Calculated properties

| Formula | Symmetry | System | experimental value | Method | Average volume per atom [Å3/atom] |
|---|---|---|---|---|---|
| orthorhombic holmium nickelate | - | - | volume = 10.60 Å³/atom (diffraction) | r²SCAN | 10.4 |
| SnTe3 | P4/nmm | - | - | DFT-LDA | 30.8 |
| Ni2CuAl2 | C2/c | - | - | r²SCAN | 11.8 |
| Sc₆NiIr₅ intermetallic | Cmmm | - | - | r²SCAN | 16.4 |
| Ba4Cu3Zn | Pmm2 | - | - | r²SCAN | 35.6 |
| Mg₅RhPd₅Pb intermetallic | P4/nmm | - | - | r²SCAN | 16.2 |
| Sc2Au4ZnSn | R-3m | - | - | r²SCAN | 18.5 |
| Hg₂SeTe | I4̄2m | - | - | GGA-PBEsol | 31.7 |
| Hf₃ZrAl₈ intermetallic | R3m | - | - | r²SCAN | 17.2 |
| Sr₂ScIr₄Sn₃ intermetallic | P4̄m2 | - | - | r²SCAN | 22.1 |
| Hf₂NiCu₃Al₂ intermetallic | P3m1 | - | - | GGA-PBEsol | 14.7 |
| MnCN2 | P-6m2 | - | - | GGA-PBEsol | 11.0 |
| indium gallium aluminum phosphide (InGa₂AlP₄) | P4̄2m | - | - | PET-MAD-S 1.6 (machine-learned potential) | 21.6 |
| potassium magnesium carbonate (K₂Mg(CO₃)₂) | R3̄m | - | - | r²SCAN+D4 | 11.8 |
| indium aluminum gallium nitride (In₅Al₂GaN₈) | Cm | - | - | MS0 | 13.7 |
| ZrₓTh₁₋ₓGe₂ (x = 0.25) | Cmcm | random solid solution | - | r²SCAN | 22.4 |